First-principles data

Task: estimate the PBEsol result for NaYSe2 (space group R-3m).
Answer: entropy S at T = 298.15 K 149.08 J/(mol K)

Q: What does r2SCAN, harmonic, at constant volume give for MoTc2Ge (space group Fm-3m) (at: X)?
A: The Cv (r2SCAN, harmonic, T = 298 K) is 94.0 J/(mol K).

Q: What does PBEsol, harmonic give for Ba2Fe(CN)6 (space group P-3)?
A: The edge ratio ν_high/ν_low of the lowest-frequency vibrational band gap calculated with PBEsol (1 if no gap opens) is 1.55, the phonon zero-point energy (ZPE) with the PBEsol functional is 99.6 meV per atom and the PBEsol vibrational entropy S_vib at 298 K is 321 J/(mol K).

Task: estimate the PBE result for B2 IrAl (space group Pm-3m).
Answer: mean coefficient of linear thermal expansion at room temperature 8.392 ×10⁻⁶ K⁻¹, mode-averaged Grüneisen parameter at room temperature 2.135, Cp (300 K) 45.94 J/(mol K) and entropy S at T = 298.15 K 56.42 J/(mol K)

Task: estimate the PET-OMAD-S (machine-learned potential) result for AgAl (space group I41/amd).
Answer: entropy S at T = 298.15 K 72.56 J/(mol K)

Task: estimate the PBEsol result for B1 potassium hydride (KH) (remark: doubtful).
Answer: mean coefficient of linear thermal expansion at room temperature 34.30 ×10⁻⁶ K⁻¹, mode-averaged Grüneisen parameter at room temperature 1.099, Cp (300 K) 38.76 J/(mol K) and entropy S at T = 298.15 K 49.76 J/(mol K)
As measured, it has a linear thermal expansion coefficient of 39 10⁻⁶/K (293 to 673 K) and a heat capacity of 37.91 J/(mol K).

Q: What does PBEsol give for MoPt2 (space group Immm)?
A: The wavenumber of the lowest-lying optical phonon at the Brillouin zone centre (negative if imaginary) is 110.9 cm^-1, the mean coefficient of linear thermal expansion at room temperature is 7.587 ×10⁻⁶ K⁻¹, the mode-averaged Grüneisen parameter at room temperature is 2.587, the Cp (300 K) is 73.98 J/(mol K) and the entropy S at T = 298.15 K is 105.57 J/(mol K).

Task: estimate the PBEsol result for gold (Au) (under 6 GPa).
Answer: mean coefficient of linear thermal expansion at room temperature 11.64 ×10⁻⁶ K⁻¹, mode-averaged Grüneisen parameter at room temperature 2.942, Cp (300 K) 25.36 J/(mol K) and entropy S at T = 298.15 K 45.79 J/(mol K)
In experiments on Au (Fm-3m) at ambient pressure, the linear thermal expansion coefficient is 14.4 10⁻⁶/K (273 to 373 K) and the Grüneisen parameter is 2.9 (300 K, nominal value). In experiments on Au (fcc, Fm-3m) at ambient pressure, the heat capacity is 25.6 J/(mol K) and the standard entropy is 47.4 J/(mol K) (298.15 K).

Q: What does PET-OMAD-S (machine-learned potential) give for Ti3RuOs2 (space group P-3m1)?
A: The mean coefficient of linear thermal expansion at room temperature is 7.246 ×10⁻⁶ K⁻¹, the mode-averaged Grüneisen parameter at room temperature is 1.832, the Cp (300 K) is 138.84 J/(mol K) and the entropy S at T = 298.15 K is 168.54 J/(mol K).

Task: estimate the PBEsol, quasi-harmonic to first order, at constant pressure, with the electrons' part, if any result for V2MoP (space group P42/mmc).
Answer: molar heat capacity Cp at room temperature using the PBEsol functional 90.8 J/(mol K)

Q: What does PBEsol give for cubic zirconium nitride (ZrN)?
A: The mean coefficient of linear thermal expansion at room temperature is 6.220 ×10⁻⁶ K⁻¹, the mode-averaged Grüneisen parameter at room temperature is 1.804, the Cp (300 K) is 40.10 J/(mol K) and the entropy S at T = 298.15 K is 37.94 J/(mol K).
In the lab, ZrN (Fm-3m) shows a linear thermal expansion coefficient of 7.2 10⁻⁶/K (cubic, 293 to 1273 K), a heat capacity of 40.44 J/(mol K) (298.15 K) and a standard entropy of 9.29 cal/(mol K) (298 K, S298 - S0, without zero-point entropy).

Q: What does PET-OMAD-S (machine-learned potential) give for InGa2N3 (space group P3m1)?
A: The wavenumber of the lowest-lying optical phonon at the Brillouin zone centre (negative if imaginary) is 81.64 cm^-1, the mean coefficient of linear thermal expansion at room temperature is 4.317 ×10⁻⁶ K⁻¹, the α⊥c(300 K) is 5.165 ×10⁻⁶ K⁻¹, the linear thermal expansion coefficient parallel to the c axis at room temperature is 2.621 ×10⁻⁶ K⁻¹, the mode-averaged Grüneisen parameter at room temperature is 0.837 and the Cp (300 K) is 112.26 J/(mol K).

Q: What does a learned potential, quasi-harmonic to first order, at constant pressure, on a structure that the potential relaxed and DFT didn't give for HfWAl (space group Imma)?
A: The molar heat capacity Cp at room temperature using a machine-learning force field is 69.9 J/(mol K).

Q: What does self-consistent phonons (a learned potential corrected by r2SCAN, on DFT's structure as the potential relaxed it when warm) give for Cu2In3Si6As9 (space group P1) (temperature: 300)?
A: The SCPH lattice vibrational free energy at room temperature (r2SCAN-corrected machine-learned force field) is -9.4 meV per atom, the S_vib (300 K, SCPH, r2SCAN-corrected MLIP) is 612 J/(mol K), the onset temperature of phonon stability (SCPH, ML potential corrected to r²SCAN) is 0.0 K and the anharmonicity measure σ^A at room temperature without zero-point motion (SCPH, r2SCAN-corrected potential) is 0.19.

Q: What does PBE give for 3C-silicon carbide (SiC) (space group F-43m) (under 4 GPa)?
A: The mean coefficient of linear thermal expansion at room temperature is 2.239 ×10⁻⁶ K⁻¹, the mode-averaged Grüneisen parameter at room temperature is 0.704, the Cp (300 K) is 27.10 J/(mol K) and the entropy S at T = 298.15 K is 16.908 J/(mol K).
In experiments on SiC (3C, F-43m) at ambient pressure, the linear thermal expansion coefficient is 4.2 10⁻⁶/K. In experiments on SiC (cubic, F-43m) at ambient pressure, the standard entropy is 3.97 cal/(mol K) (298 K). In experiments on SiC (phase not stated) at ambient pressure, the Grüneisen parameter is 0.76 (high-temperature value, thermal expansion). In experiments on SiC (β, F-43m) at ambient pressure, the heat capacity is 27.6 J/(mol K) (298 K, whisker).

Q: What does a learned potential, harmonic, at constant volume, on a structure that the potential relaxed and DFT didn't give for Ca3MgGe3Si2O14 (space group P321)?
A: The constant-volume heat capacity CV at 298 K (MLIP, harmonic approximation) is 398 J/(mol K).

Q: What does PBEsol give for Sr2Bi (space group I4/mmm)?
A: The wavenumber of the lowest-lying optical phonon at the Brillouin zone centre (negative if imaginary) is 46.73 cm^-1, the mean coefficient of linear thermal expansion at room temperature is 20.16 ×10⁻⁶ K⁻¹, the α⊥c(300 K) is 23.82 ×10⁻⁶ K⁻¹, the linear thermal expansion coefficient parallel to the c axis at room temperature is 12.85 ×10⁻⁶ K⁻¹, the mode-averaged Grüneisen parameter at room temperature is 1.500 and the Cp (300 K) is 75.81 J/(mol K).

Q: What does PBEsol give for Y4Bi3As (space group Pm-3m)?
A: The Cp (300 K) is 197.44 J/(mol K) and the entropy S at T = 298.15 K is 336.40 J/(mol K).

Task: estimate the PET-OMAD-S (machine-learned potential) result for Zn3HgTe4 (space group P-43m).
Answer: mean coefficient of linear thermal expansion at room temperature 7.787 ×10⁻⁶ K⁻¹, mode-averaged Grüneisen parameter at room temperature 0.811, Cp (300 K) 194.48 J/(mol K) and entropy S at T = 298.15 K 354.80 J/(mol K)

Task: estimate the PET-OMAD-S (machine-learned potential) result for Ag (space group Fm-3m).
Answer: mean coefficient of linear thermal expansion at room temperature 16.89 ×10⁻⁶ K⁻¹, mode-averaged Grüneisen parameter at room temperature 2.350, Cp (300 K) 25.11 J/(mol K) and entropy S at T = 298.15 K 40.64 J/(mol K)
Experimentally, it has a linear thermal expansion coefficient of 19.5 10⁻⁶/K (273 to 373 K, mean coefficient), a Grüneisen parameter of 2.36, a heat capacity of 25.9 J/(mol K) (average value) and a standard entropy of 43 J/(mol K) (cubic, 298 K).

Q: What does r2SCAN, quasi-harmonic to first order, at constant pressure give for Na2AuBi (space group Cmcm)?
A: The constant-pressure heat capacity Cp at room temperature computed with the r2SCAN functional is 102.4 J/(mol K).

Q: What does PBEsol give for Ca2Ge (space group Fm-3m)?
A: The wavenumber of the lowest-lying optical phonon at the Brillouin zone centre (negative if imaginary) is 159.9 cm^-1, the mean coefficient of linear thermal expansion at room temperature is 14.59 ×10⁻⁶ K⁻¹, the mode-averaged Grüneisen parameter at room temperature is 1.243, the Cp (300 K) is 72.87 J/(mol K) and the entropy S at T = 298.15 K is 108.00 J/(mol K).

Q: What does PET-MAD, harmonic, on a structure that the potential relaxed and DFT didn't give for LiAlPoTe (space group I212121)?
A: The upper-to-lower edge frequency ratio of the lowest phonon band gap (machine-learning potential, 1 if no gap) is 1.12, the zero-point vibrational energy (ZPVE) from a machine-learning interatomic potential is 34.2 meV per atom and the vibrational entropy at 298 K by a learned potential is 147.2 J/(mol K).

Q: What does PBEsol give for InGa2P3 (space group I-4m2)?
A: The wavenumber of the lowest-lying optical phonon at the Brillouin zone centre (negative if imaginary) is 73.58 cm^-1, the mean coefficient of linear thermal expansion at room temperature is 4.893 ×10⁻⁶ K⁻¹, the mode-averaged Grüneisen parameter at room temperature is 0.675, the Cp (300 K) is 133.20 J/(mol K) and the entropy S at T = 298.15 K is 170.40 J/(mol K).

Q: What does PET-OMAD-S (machine-learned potential) give for rock-salt CsF (space group Fm-3m) (at 3 GPa)?
A: The mean coefficient of linear thermal expansion at room temperature is 19.50 ×10⁻⁶ K⁻¹, the mode-averaged Grüneisen parameter at room temperature is 1.386, the Cp (300 K) is 49.30 J/(mol K) and the entropy S at T = 298.15 K is 86.80 J/(mol K).
In experiments on CsF (B1, Fm-3m) at ambient pressure, the linear thermal expansion coefficient is 31.7 10⁻⁶/K (303 to 348 K). In experiments on CsF (Fm-3m) at ambient pressure, the Grüneisen parameter is 1.49 (298.15 K, thermodynamic), the heat capacity is 51.1 J/(mol K) (298 K) and the standard entropy is 88.28 J/(mol K) (298 K).

Task: estimate the PBEsol result for CsCl-type RuSi (space group Pm-3m).
Answer: mean coefficient of linear thermal expansion at room temperature 7.786 ×10⁻⁶ K⁻¹, mode-averaged Grüneisen parameter at room temperature 2.185, Cp (300 K) 44.72 J/(mol K) and entropy S at T = 298.15 K 46.50 J/(mol K)

Task: estimate the PBEsol result for hcp hafnium (Hf) (space group P63/mmc).
Answer: mean coefficient of linear thermal expansion at room temperature 6.426 ×10⁻⁶ K⁻¹, mode-averaged Grüneisen parameter at room temperature 1.149, Cp (300 K) 25.17 J/(mol K) and entropy S at T = 298.15 K 44.86 J/(mol K)
Measurements on Hf (P63/mmc) find a linear thermal expansion coefficient of 5.9 10⁻⁶/K (polycrystal, 298 K, CRC Handbook value), a Grüneisen parameter of 1, a heat capacity of 26.2 J/(mol K) and a standard entropy of 44 J/(mol K) (298 K).

Q: What does a learned potential, quasi-harmonic to first order, at constant pressure, on a structure that the potential relaxed and DFT didn't give for Fe3Ni2B4 (space group Immm)?
A: The molar heat capacity Cp at room temperature using a machine-learning force field is 171.9 J/(mol K).

Q: What does PET-OMAD, anharmonic (SCPH), at 300 K (on a structure that the potential relaxed and DFT didn't) give for NaAlSn (space group P4/nmm) (temperature: 300)?
A: The MLIP-based SCPH volume V at room temperature is 25.48 Å³/atom and the SCPH vibrational entropy S_vib at room temperature (MLIP) is 114.9 J/(mol K).

Task: estimate the PBEsol+DMFT at 600 K, paramagnetic result for cubic perovskite SRO (double counting: following, kelvin: 600).
Answer: charge gap of the paramagnetic DMFT solution 0.0 eV, m*/m_DFT from DMFT 2.3, γ_DMFT per f.u. 38.9 mJ/(mol K²), DMFT long-time local moment along one axis in the paramagnetic state, maximum over sites 1.1 μ_B and maximum DMFT instantaneous local moment √⟨m_z²⟩ 1.78 μ_B
Experiment gives SrRuO3 (Pnma) a band gap of 0 eV (a metal, no gap) and a Sommerfeld coefficient of 33 mJ/(mol K²).

Q: What does PBEsol give for B1 strontium selenide (SrSe)?
A: The mean coefficient of linear thermal expansion at room temperature is 14.41 ×10⁻⁶ K⁻¹, the mode-averaged Grüneisen parameter at room temperature is 1.456, the Cp (300 K) is 49.42 J/(mol K) and the entropy S at T = 298.15 K is 81.22 J/(mol K).

Q: What does PET-OMAD-S (machine-learned potential) give for SiSn (space group Imm2)?
A: The wavenumber of the lowest-lying optical phonon at the Brillouin zone centre (negative if imaginary) is 62.16 cm^-1, the mean coefficient of linear thermal expansion at room temperature is 4.052 ×10⁻⁶ K⁻¹, the mode-averaged Grüneisen parameter at room temperature is 0.489, the Cp (300 K) is 45.10 J/(mol K) and the entropy S at T = 298.15 K is 65.88 J/(mol K).